Calculated properties

When LiAg2PaS4 [P2/m, monoclinic] is calculated with r2SCAN, the r2SCAN E_g w/o SOC is 0.75 eV.
We ran r²SCAN+rVV10 on C6H7Br2N [P21/c] and found that its E_f is -0.12 eV/atom.
When Cs2MnGaS4 [Fddd] is calculated with r²SCAN+rVV10, the electron DOS effective mass is 2.1 m_e, the effective density of states at the conduction band edge at 300 K is 7.5e+19 per cm³, the energy difference from the first conduction band to the next with the same spin is 0.29 eV, the effective mass (holes) is 4.3 m_e, the m_h* (DOS) is 5.4 m_e and the effective density of states in the valence band at 300 K is 3.2e+20 per cm³.
When a neutral In vacancy (site 3 of 3) in InAlN2 [Cm] (32-atom cell) is calculated with r2SCAN, the avg. 1NN radial relaxation around the defect (+ outward, − inward) is 0.108 angstrom and the maximum atomic displacement in the host lattice is 0.156 angstrom.
We ran r²SCAN with HSE06 band edges on the V(O) defect in Bi6HfO8(PO4)2 [C2, monoclinic] (Wyckoff site 2b, x = 0, y = 0.76, z = 0.5, growth conditions minimizing the defect formation energy) (remark: further charges may be stable) and found that its formation energy in the +2 charge state with the Fermi level at the valence band maximum is -3.76 eV, its formation energy in the +1 charge state with the Fermi level at the valence band maximum is -0.74 eV and its formation energy in the 0 charge state with the Fermi level at the valence band maximum is 1.75 eV.
When Ho2HfS5 [Pnma, orthorhombic] is calculated with r2SCAN, the average volume per atom is 20.0 Å^3/atom.
We ran r2SCAN on ScZrTaO6 [P42nm] (-2.4% biaxial strain in the (001) plane) and found that its average volume per atom is 11.8 Å^3/atom.
We ran r²SCAN+U on NiAs-type MnO [P63/mmc, hexagonal] and found that its average volume per atom is 11.0 Å^3/atom. Measurements on MnO (Fm-3m) find a volume of 10.97 Å³/atom (diffraction).
We ran r2SCAN on WNi5Cu2 [I4/mmm, tetragonal] and found that its modulus of rigidity (G) is 89.4 GPa, its modulus of elasticity is 236 GPa, its Poisson ratio is 0.32, its density is 11.1 g/cm^3, its bulk modulus B is 221 GPa and its A^U is 0.90.
When YVOSe2 [C2/m, monoclinic] is calculated with LDA, the calculated band gap is 0.00 eV.
When inverse Heusler Fe2CoGa is calculated with vdW-DF2, the net magnetization is 1.35 Bohr magnetons per atom. In experiments on Fe2CoGa (L2_1, Fm-3m), the saturation moment per atom is 1.27 μB.
When MnSeO4 [Pmn21, orthorhombic] is calculated with r²SCAN+U, the electron band mass is 0.48 m_e.
We ran r²SCAN+U on CrSb3(PO4)6 [R3, rhombohedral] (temp. 300 K) and found that its cutoff frequency for 50% of the phonon heat transport is 55 cm-1 and its cutoff frequency for 90% of the phonon heat transport is 227 cm-1.
We ran r²SCAN+U on double perovskite Sr2CrOsO6 [R-3, rhombohedral] (temp. 600 K) and found that its lattice thermal conductivity κ_L of an individual 100 nm crystallite along the a axis is 1.9 W/(m·K), its single-grain lattice thermal conductivity κ_l (b axis, 100 nm grain) is 1.9 W/(m·K) and its lattice thermal conductivity along the c axis within a single 100 nm grain is 2.0 W/(m·K).
When HfSe2 [R-3m, rhombohedral] is calculated with r²SCAN and r²SCAN+rVV10, the largest ω_LO among the polar modes is 231 cm-1.
When HfSn [P213, cubic] is calculated with PBEsol + SOC, the λ is 1.12, the Σλ_ν/λ for the three lowest phonon branches (ν = 1–3) is 44 %, the T_c is 5.5 K, the T_c (anisotropic) is 5.7 K, the Tc (McMillan) is 5.2 K and the Allen–Dynes T_c is 5.7 K.
When Eu on Ca's site in Ca2ZrTiSi2O10 [P-1] is calculated with r²SCAN with HSE06 band edges (remark: further charges may be stable), the E(1+/0) - E_VBM is 3.04 eV and the E_CBM - E(1+/0) is 1.97 eV.
We ran r²SCAN+rVV10 with HSE06 band edges on the Nd(Sr) defect in inverse perovskite Sr3SnO (remark: 4f levels left out) and found that its E(1+/0) - E_VBM is 0.16 eV and its E_CBM - E(1+/0) is 0.00 eV.
We ran r²SCAN with HSE06 band edges on Al on Sb's site in Sb2O3 [Pccn] (remark: further charges may be stable) and found that its E(0/2-) - E_VBM is 2.68 eV and its E_CBM - E(0/2-) is 0.52 eV.
When Ta2Cr3Co [R-3m] is calculated with r2SCAN, the logarithmic volume derivative of the magnetic moment is 2.95 and the bulk modulus B is 232 GPa.
When NiPtF6 [R-3, rhombohedral] (+1.5% equibiaxial strain in (10-10)) is calculated with B1WC, the largest on-site spin moment is 1.761 μ_B.
When CaLaRhPt [Amm2, orthorhombic] (in the CaLaRhNi lattice) is calculated with optB88-vdW, the calculated band gap is 0.00 eV.
We ran r2SCAN on K2Gd4Cu4S9 [C2/m, monoclinic] and found that its average volume per atom is 21.6 Å^3/atom.
We ran HSE06 on CrPaSb2O8 [Cmmm] and found that its calculated band gap is 0.00 eV.